Y3ScSb4 (yttrium scandium antimonide) (space group No. 221)
functional: DFT (PBEsol)
linear CTE α_avg (300 K): 10.79 ppm/K
macroscopic Grüneisen parameter at 300 K: 1.479
Cp at 300 K: 195.04 J/(mol K)
entropy S at T = 298.15 K: 306.48 J/(mol K)

rock-salt potassium fluoride (KF)
functional: PET-OMAD-S (machine-learned potential)
linear CTE α_avg (300 K): 38.21 ppm/K
macroscopic Grüneisen parameter at 300 K: 1.715
Cp at 300 K: 50.18 J/(mol K)
entropy S at T = 298.15 K: 68.34 J/(mol K)
experiment: linear thermal expansion coefficient = 30 10⁻⁶/K, Grüneisen parameter = 1.45 (298.15 K, thermodynamic), heat capacity = 49 J/(mol K) (300 K), standard entropy = 67 J/(mol K) (298 K)

YCo3Zn2 intermetallic (space group No. 191)
functional: PET-OMat, harmonic, at constant volume, on a structure that the potential relaxed and DFT didn't
harmonic vibrational heat capacity at T = 298 K using a machine-learning force field (MLFF): 141.0 J/(mol K)

Y2C2Te (space group C2/m)
functional: PBEsol, harmonic
PBEsol first phonon gap edge ratio (upper/lower, 1 if gapless): 1.61
zero-point vibrational energy calculated with PBEsol: 56.4 meV per atom
S_vib (298 K, PBEsol): 140.5 J/(mol K)
harmonic Cv(298 K) from PBEsol: 103.5 J/(mol K)

perovskite potassium trifluoronickelate (KNiF3) (space group No. 221)
functional: harmonic phonons (r2SCAN+U, with PBE+U's Born charges)
average phonon frequency (r2SCAN+U): 236 cm^-1
highest r2SCAN+U phonon frequency: 542 cm^-1
r2SCAN+U ZPE: 43.9 meV per atom
phonon heat capacity at 298 K in the harmonic approximation (r2SCAN+U): 110.0 J/(mol K)
experiment: heat capacity = 114.2 J/(mol K) (cubic perovskite, 298 K)

IrPS (space group No. 31), temperature: 300
functional: self-consistent phonons (a learned potential corrected by PBEsol, on DFT's structure as the potential relaxed it when warm)
static ω_min of the cell-doubling modes (SCPH, 300 K, PBEsol-corrected potential): 78 cm^-1
static frequency of the lowest zone-centre optic mode at 300 K from SCPH using a potential corrected to PBEsol: 130 cm^-1
SCPH volume V at T = 300 K using an interatomic potential corrected to PBEsol: 15.46 Å³ per atom
SCPH phonon entropy at 300 K using a machine-learned potential corrected to PBEsol: 62.1 J/(mol K)

Sc4Pt7Ga6 intermetallic (space group No. 229)
functional: PBEsol, quasi-harmonic to first order, at constant pressure, with the electrons' part, if any
Cp at 300 K (PBEsol): 413 J/(mol K)

ordered HgTe0.75Se0.25 (space group No. 215)
functional: DFT (PBEsol)
linear CTE α_avg (300 K): 4.776 ppm/K
macroscopic Grüneisen parameter at 300 K: 0.515
Cp at 300 K: 49.02 J/(mol K)
entropy S at T = 298.15 K: 105.18 J/(mol K)